Calculated properties

When TlMnBrCl2 in P4/mmm, No. 123 is calculated with HSE06, the highest Mn on-site moment magnitude within atom-centered spheres is 4.42 μB. When TlCu2O4 in C2/c, No. 15 is calculated with HSE06, the highest Cu on-site moment magnitude within atom-centered spheres is 0.69 μB. We ran HSE06 on Ba2Pt3NbO12 in C2, No. 5 and found that its highest O on-site moment magnitude within atom-centered spheres is 0.46 μB and its highest Pt on-site moment magnitude within atom-centered spheres is 0.30 μB. When NaV4O10 in P-1, No. 2 is calculated with HSE06, the highest V on-site moment magnitude within atom-centered spheres is 0.65 μB. We ran HSE06 on Li2CaUF8 in I-4, No. 82 and found that its highest U on-site moment magnitude within atom-centered spheres is 1.70 μB. We ran HSE06 on RbVOF3 in Pbam, No. 55 and found that its highest V on-site moment magnitude within atom-centered spheres is 0.73 μB and its highest O on-site moment magnitude within atom-centered spheres is 0.11 μB. We ran HSE06 on CeDyN2 in R-3m, No. 166 (remark: 4f moments left out) and found that its highest Ce on-site moment magnitude within atom-centered spheres is 0.84 μB. We ran HSE06 on PbCo2Cl6 in C2/m, No. 12 and found that its highest Co on-site moment magnitude within atom-centered spheres is 2.60 μB. When Co2IO6 in P2/m is calculated with HSE06, the highest Co on-site moment magnitude within atom-centered spheres is 3.04 μB and the highest O on-site moment magnitude within atom-centered spheres is 0.11 μB. When PtIrO4 in P2/m, No. 10 is calculated with HSE06, the highest Ir on-site moment magnitude within atom-centered spheres is 0.45 μB. When YCrO3 (yttrium chromite) in Pnma, No. 62 is calculated with HSE06, the highest Cr on-site moment magnitude within atom-centered spheres is 2.41 μB. In the lab, it shows an ordered moment of 2.45 μB (orthorhombic perovskite, for Cr, 12 K, neutron powder diffraction). When Ba2CeFe2O6 in R-3m, No. 166 is calculated with HSE06, the highest Fe on-site moment magnitude within atom-centered spheres is 3.25 μB. We ran HSE06 on Ba3F8 in Cm, No. 8 and found that its highest F on-site moment magnitude within atom-centered spheres is 0.52 μB. We ran HSE06 on Ba4RhRe2O12 in R3m and found that its highest Re on-site moment magnitude within atom-centered spheres is 0.37 μB.